DFT results

r2SCAN+D3(BJ) run on C14H16Cl2N2O6 [P-1] finished: volume = 9.4 Å³ per atom; vs experimental value: volume 9.91 Å³/atom (180 K, diffraction)